[DFT-r2SCAN] Sc5SiSn3 [#193]: bulk modulus = 77 GPa
[vdW-DF3-opt2] AlB2-type B2Mg [#191]: bulk modulus = 150 GPa [measured: bulk modulus 151 GPa]
[DFT-r2SCAN] half-Heusler BiPdY: bulk modulus = 86 GPa
[rVV10] Bi4GeSTe6 [#164]: bulk modulus = 36 GPa
[DFT-r2SCAN] ScMgRh2 [P4/mmm]: bulk modulus = 138 GPa
[DFT-r2SCAN] Al3MgZn [#11]: bulk modulus = 67 GPa
[DFT-HSE06] HfZrV2Sn2 [Cmcm]: bulk modulus = 138 GPa
[r²SCAN+rVV10] La4SSb3 [#166]: bulk modulus = 63 GPa
[DFT-r2SCAN] CuKS3Zr [#63]: bulk modulus = 44 GPa
[PET-MAD-S 1.6+D3(BJ) (machine-learned potential)] Rb2TaSCl5 [I4mm]: bulk modulus = 18 GPa
[DFT-r2SCAN] Al3La2Pt [#194]: bulk modulus = 84 GPa
[DFT-PBEsol] Ge2TaTiV2 [#99]: bulk modulus = 187 GPa
[DFT-PBEsol] C2Fe2V3 [#139]: bulk modulus = 271 GPa
[optPBE-vdW] CSe2 [#136]: bulk modulus = 5 GPa
[r²SCAN+rVV10] BiLa4Se2Si [#10]: bulk modulus = 63 GPa
[DFT-PBEsol] Mg5PdYb [#63]: bulk modulus = 46 GPa
[r²SCAN+rVV10] Ba3Nb2S7 [#139]: bulk modulus = 77 GPa
[DFT-r2SCAN] Sr5Sn2 [C2/c]: bulk modulus = 21 GPa
[DFT-r2SCAN] NbW4Mo [C2/m]: bulk modulus = 287 GPa
[HSE06+D3(BJ)] FLiO3Te [#12]: bulk modulus = 21 GPa
[DFT-PBEsol] NbRh [#51]: bulk modulus = 242 GPa
[DFT-r2SCAN] AuBiLi2 [#216]: bulk modulus = 53 GPa
[r²SCAN+U] Al4Cu3GdO12 [#204]: bulk modulus = 231 GPa
[DFT-PBEsol] CoCuO2 [#194]: bulk modulus = 206 GPa
[DFT-r2SCAN] Al2Sc2Zn [#12]: bulk modulus = 80 GPa
[r²SCAN+U] AgFe(SeO4)2 [C2/m]: bulk modulus = 45 GPa
[DFT-PBEsol] alpha-Li2O: bulk modulus = 84 GPa [measured: bulk modulus 75 GPa (antifluorite (alpha), powder XRD under pressure)]
[DFT-r2SCAN] Dy2EuS4 [#62]: bulk modulus = 61 GPa
[DFT-r2SCAN] Li2O2 [#189]: bulk modulus = 82 GPa [measured: Li2O2 (P63/mmc): bulk modulus 94.77 GPa (powder, synchrotron XRD in a diamond anvil cell to 57 GPa)]
[PET-MAD-S 1.6 (machine-learned potential)] Mo2NbV [#225]: bulk modulus = 157 GPa
[DFT-r2SCAN] NbO6TiY [#14]: bulk modulus = 165 GPa
[DFT-r2SCAN] CeO4Sr2 [#55]: bulk modulus = 103 GPa